DFT results

Compound, Symmetry, System, Theory, Remark, Result, lab value
PdBr2 (palladous bromide), #166, -, "r2SCAN+rVV10, harmonic", -, r2SCAN first phonon gap ω_top/ω_bottom (no gap = 1) 1.09; r2SCAN zero-point vibrational energy 22.9 meV per atom; entropy of lattice vibrations at 298 K at the r2SCAN level 120.9 J/(mol K); lattice specific heat at 298 K in the harmonic approximation (r2SCAN) 72.3 J/(mol K), "PdBr2 (P21/c): standard entropy 125 J/(mol K) (298 K, transpiration)"
A15 Ti3Hg, -, -, DFT-PBEsol, -, wavenumber of the lowest-lying optical phonon at the Brillouin zone centre (negative if imaginary) 93.48 cm^-1; linear CTE α_avg (300 K) 9.759 ppm/°C; Grüneisen coefficient at a temperature of 300 K 1.640; heat capacity at 300 K under constant pressure 97.04 J/(mol K); 298.15 K entropy 125.80 J/(mol K), -
B1 sodium hydride (NaH), -, -, DFT-PBEsol, doubtful, linear CTE α_avg (300 K) 34.73 ppm/°C; Grüneisen coefficient at a temperature of 300 K 1.220; heat capacity at 300 K under constant pressure 35.58 J/(mol K); 298.15 K entropy 37.98 J/(mol K), "linear thermal expansion coefficient 64 10⁻⁶/K (300 to 673 K), heat capacity 36.39 J/(mol K) (298 K), standard entropy 40.02 J/(mol K) (298 K)"
SnSi7, #115, -, DFT-PBEsol, -, wavenumber of the lowest-lying optical phonon at the Brillouin zone centre (negative if imaginary) 74.81 cm^-1; linear CTE α_avg (300 K) 2.918 ppm/°C; Grüneisen coefficient at a temperature of 300 K 0.464; heat capacity at 300 K under constant pressure 165.68 J/(mol K); 298.15 K entropy 180.64 J/(mol K), -
CaMg2Bi2, #164, at 4 gigapascals, DFT-PBEsol, -, wavenumber of the lowest-lying optical phonon at the Brillouin zone centre (negative if imaginary) 64.49 cm^-1; linear CTE α_avg (300 K) 10.82 ppm/°C; linear thermal expansion coefficient perpendicular to the c axis at 300 K 9.319 ppm/°C; linear thermal expansion coefficient parallel to the c axis at 300 K 13.83 ppm/°C; Grüneisen coefficient at a temperature of 300 K 1.214; heat capacity at 300 K under constant pressure 119.40 J/(mol K), -
FeAs2 (iron diarsenide), #58, -, PET-OMAD-S (machine-learned potential), -, wavenumber of the lowest-lying optical phonon at the Brillouin zone centre (negative if imaginary) 117.2 cm^-1; linear CTE α_avg (300 K) 7.446 ppm/°C; Grüneisen coefficient at a temperature of 300 K 1.237; heat capacity at 300 K under constant pressure 68.58 J/(mol K); 298.15 K entropy 80.31 J/(mol K), "heat capacity 74.4 J/(mol K) (löllingite, natural mineral), standard entropy 80.1 J/(mol K) (298.15 K, evaluated compilation)"
Lu2HfO5, Cmcm, -, "PET-OMat, quasi-harmonic to first order, at constant pressure, on a structure that the potential relaxed and DFT didn't", -, C_p at 300 K (MLIP) 160.8 J/(mol K), -
Co3RuAl4, Im-3m, -, DFT-PBEsol, -, linear CTE α_avg (300 K) 8.567 ppm/°C; Grüneisen coefficient at a temperature of 300 K 1.681; heat capacity at 300 K under constant pressure 176.56 J/(mol K); 298.15 K entropy 175.44 J/(mol K), -
Ba2CoWO6, #225, -, "harmonic phonons (r2SCAN+U, with PBE+U's Born charges)", -, "phonon entropy at 298 K calculated with r²SCAN+U 235 J/(mol K); lowest phonon frequency at cell-doubling wave vectors (r2SCAN+U, negative if imaginary) 74 cm^-1; upper limit over lower limit of the lowest-frequency gap in the r2SCAN+U phonon spectrum (set to 1 without a gap) 1.06; highest Γ-point phonon frequency without LO-TO splitting (r2SCAN+U) 812 cm^-1; lowest phonon frequency ω_min in r2SCAN+U (negative if imaginary, otherwise set to 0) 0 cm^-1; minimum Γ-point optical phonon frequency using r2SCAN with a Hubbard U correction (imaginary modes negative) 120 cm^-1", "highest zone-centre phonon 800 cm⁻¹ (powder, Raman)"
SrOs2Ge2, #139, element: Ge, "PBEsol, harmonic", -, "ratio of upper to lower edge frequency of the lowest phonon band gap (PBEsol, 1 if no gap) 1.33; zero-point vibrational energy calculated with PBEsol 29.6 meV per atom; vibrational contribution to the entropy at T = 298 K from DFT-PBEsol 176.0 J/(mol K); constant-volume heat capacity at 298 K (PBEsol, harmonic approximation) 117.5 J/(mol K); Ge-projected mean phonon frequency from PBEsol 211 cm^-1; 1D u_rms (Ge, 298 K, PBEsol) 0.075 Å", -
SrAgP, #194, element: Sr, "PBEsol, harmonic", -, "ratio of upper to lower edge frequency of the lowest phonon band gap (PBEsol, 1 if no gap) 1.2; zero-point vibrational energy calculated with PBEsol 26.8 meV per atom; vibrational contribution to the entropy at T = 298 K from DFT-PBEsol 113.7 J/(mol K); constant-volume heat capacity at 298 K (PBEsol, harmonic approximation) 71.1 J/(mol K); Sr-projected mean phonon frequency from PBEsol 111 cm^-1; 1D u_rms (Sr, 298 K, PBEsol) 0.097 Å", -
YAg, #221, -, DFT-PBEsol, -, linear CTE α_avg (300 K) 13.06 ppm/°C; Grüneisen coefficient at a temperature of 300 K 1.645; heat capacity at 300 K under constant pressure 50.86 J/(mol K); 298.15 K entropy 94.26 J/(mol K), -